Computed values

Task: estimate the r2SCAN+rVV10 result for CsBiSeS [R3m, rhombohedral].
Answer: field gradient Vzz (Cs) -14.5 ×10²¹ V/m², field gradient's asymmetry (Cs) 0.00, quadrupole coupling size (Cs) 1.20 MHz, highest NQR line (Cs) 0.258 MHz, field gradient Vzz (Bi) 1.64 ×10²¹ V/m² and field gradient's asymmetry (Bi) 0.00

Task: estimate the r2SCAN with HSE06 band edges result for Cd₂SeTe(001) covered by Ni₂Si (remark: this method failed a lab check: a barrier's change between two contacts on one III–V crystal; this method failed a lab check: a barrier's change between two nitrides or other such compounds on Si or Ge).
Answer: electron barrier -0.06 eV and hole barrier 1.16 eV

Q: What does r2SCAN+U and HSE06 give for MnFeO(BO₃) [Pnma, orthorhombic]?
A: The electronic permittivity is 4.43, the ionic permittivity is 10.8, the refractive index is 2.10, the birefringence is 0.051, the reflectance below the gap is 0.127 and the electronic polarisability is 9.07 Å³ per formula unit.

Task: estimate the DFT (r2SCAN) result for Hf₃FePd₁₂ [P4/mmm, tetragonal].
Answer: states at the Fermi level 0.099 per eV per atom

Q: What does MACE-MPA-0 (machine-learned potential) give for Zr3W3Ge2Si [P-62m]?
A: The bulk modulus is 183 GPa.

Q: What does r2SCAN + SOC give for Fe₆Ge₂P [P6̄2m, hexagonal]?
A: The spin magnetisation is 1.37 T.

Q: What does r2SCAN+U give for a randomly mixed alloy of Bi₂Fe₁.₅Al₂.₅O₉ [Pbam, orthorhombic]?
A: The mean sizes of spin moments in atomic spheres (Fe) is 3.86 μB and the mean sizes of spin moments in atomic spheres (O) is 0.05 μB.

Q: What does r2SCAN+rVV10 give for HfTeSe [C2/m, monoclinic] (600 K)?
A: The cubic forces at classical thermal displacements percent of harmonic is 24, the four phonon percent of heat carrying phonons scattering is 10 and the tunnelling percent of conductivity is 3.

Q: What does DFT (r2SCAN) give for LaNiPt3B [P6/mmm]?
A: The shear modulus is 77.3 GPa, the Young's modulus is 203 GPa, the Poisson ratio is 0.32, the density is 13.9 g/cm³, the hydrostatic bulk modulus is 184 GPa and the universal anisotropy index is 0.19.

Q: What does DFT (r2SCAN) give for NdBiO₂Br₂ [P4/nmm, tetragonal]?
A: The formation energy is -2.20 eV/atom.

Q: What does DFT (r2SCAN) give for zinc oxide [R3m, rhombohedral]?
A: The theoretical smallest direct gap is 1.211 eV.
As measured, ZnO (P63mc) has a band gap of 3.37 eV (300 K).

Q: What does DFT (r2SCAN) give for Sc₁₂NiIn₃ [P4/mmm, tetragonal]?
A: The mean Bader basin volume (Sc) is 16.5 Å³, the mean Bader basin volume (Ni) is 32.4 Å³ and the mean Bader basin volume (In) is 40.3 Å³.

Task: estimate the r2SCAN+U result for Ba₂BiCu₄O₈ [Cmmm, orthorhombic].
Answer: nearest neighbours (Cu–O) 1.82 Å, nearest neighbours (Bi–O) 2.48 Å and nearest neighbours (Ba–O) 2.77 Å

Q: What does DFT (PBEsol) give for HfTiB₄ [Immm, orthorhombic]?
A: The lowest optical phonon at the zone centre (negative if imaginary) is 252.5 cm⁻¹, the electron-phonon coupling constant λ is 0.111 and the electrons' mean free path at 300 K is 41.49 nm.

Task: estimate the DFT (r2SCAN) result for Y3ZnGa3Sn2 [P-62m].
Answer: absorption of a small sphere in water (400 to 700 nm) 10 μm²/μm³ and absorption of a small sphere in water (700 to 1350 nm) 3.3 μm²/μm³

Q: What does r2SCAN+DMFT at 600 K with a fixed double counting give for MoFeSi [Pnma] (double counting: fixed, bands: r2scan, kelvin: 600)?
A: The magnetic ions' share of the states at the poorer edge of the gap by DMFT, taken as 0 if there is no gap or a wide band sets it is 0.00 %.

Task: estimate the DFT (r2SCAN) result for Hf2WAl [P4/mmm].
Answer: resistivity times mean free path along worst axis 22.4 ×10⁻¹⁶ Ω m²

Task: estimate the r2SCAN and r2SCAN+rVV10 result for Ba₃Si₂As₄ [C2/c, monoclinic].
Answer: highest polar longitudinal frequency 447 cm-1

Q: What does DFT (r2SCAN) give for In₆TeO₁₂ [R3̄, rhombohedral] (600 K)?
A: The frequency below which heat is carried (50%) is 51 cm-1 and the frequency below which heat is carried (90%) is 186 cm-1.

Task: estimate the DFT (r2SCAN) result for Mg₅Al [P6̄2m, hexagonal].
Answer: resistivity times mean free path along worst axis 9.98 ×10⁻¹⁶ Ω m²

Task: estimate the DFT (r2SCAN) result for LaZrF₇ [P2₁, monoclinic].
Answer: rms displacement at 298 K (F, a) 0.162 Å, rms displacement at 298 K (F, b) 0.169 Å and rms displacement at 298 K (F, c) 0.137 Å

Q: What does r2SCAN + SOC give for LiBH₃ [C2/m, monoclinic]?
A: The valence spin splitting is 0.00 meV, the valence spin splitting coefficient α is 0.00 eV Å, the conduction spin splitting is 0.00 meV and the conduction spin splitting coefficient α is 0.00 eV Å.

Q: What does r2SCAN+U give for Ca2CrO4Cl [Pbcm]?
A: The effective density of valence states at 300 K is 9.2e+20 per cm³, the distance to the next valence band of its spin is 0.00 eV and the distance to the valence top of the other spin is 1.71 eV.

Task: estimate the DFT (r2SCAN) result for ScPd7Si2 [I4/mmm].
Answer: field gradient Vzz (Sc) -0.51 ×10²¹ V/m², field gradient's asymmetry (Sc) 0.00, quadrupole coupling size (Sc) 2.71 MHz, highest NQR line (Sc) 0.581 MHz, field gradient Vzz (Si) -0.27 ×10²¹ V/m² and field gradient's asymmetry (Si) 0.00

Task: estimate the r2SCAN+D4 result for KAgCdSeS [P-1] (remark: doubtful: it includes the strain energy of another functional's geometry).
Answer: formation energy -0.80 eV/atom

Q: What does r2SCAN+U give for buergerite tourmaline NaFe₃Al₆Si₆O₂₁(BO₃)₃F?
A: The volume is 10.5 Å³/atom.
In the lab, NaFe3Al6Si6O21(BO3)3F (R3m) shows a volume of 10.45 Å³/atom (diffraction).

Q: What does DFT (r2SCAN) give for the (101) facet of K₄PbO₃(O₂) [P1̄, triclinic]?
A: The surface ionization energy is 3.17 eV.

Task: estimate the HSE06 + SOC result for CaSn₂Se₃ [Immm, orthorhombic].
Answer: undoped Seebeck coefficient (a, 600 K) 125 μV/K, undoped Seebeck coefficient (a, 900 K) 42 μV/K, undoped Seebeck coefficient (b, 600 K) 22 μV/K, undoped Seebeck coefficient (b, 900 K) 19 μV/K, undoped Seebeck coefficient (c, 600 K) 102 μV/K and undoped Seebeck coefficient (c, 900 K) 72 μV/K

Task: estimate the rev-vdW-DF2 result for CaB3O3(OH)5·4H2O [P21/c] (remark: it relaxed far from the starting structure).
Answer: isotropic shear modulus 16.3 GPa, isotropic Young's modulus 42.1 GPa, isotropic Poisson's ratio 0.293, elastic constant C11 64.4 GPa, elastic constant C12 20.0 GPa and elastic constant C13 19.3 GPa

Task: estimate the CHGNet 0.3.0+D3(BJ) (machine-learned potential) result for Pt₃SSe₅ [P31m, trigonal] (remark: doubtful: it relaxed to a cell whose proportions differ from the given one's by over 8%).
Answer: volume 18.9 Å³/atom

Task: estimate the hybrid DFT (HSE06) result for CsAcCl₄ [Fd3̄m, cubic].
Answer: formation energy -2.44 eV/atom

Q: What does DFT (r2SCAN) give for Ba₂AlRuO₆ [Fm3̄m, cubic]?
A: The field gradient Vzz (Ba) is 0.31 ×10²¹ V/m², the field gradient's asymmetry (Ba) is 0.00, the quadrupole coupling size (Ba) is 1.76 MHz, the highest NQR line (Ba) is 0.880 MHz, the field gradient Vzz (Al) is -0.187 ×10²¹ V/m² and the field gradient's asymmetry (Al) is 0.00.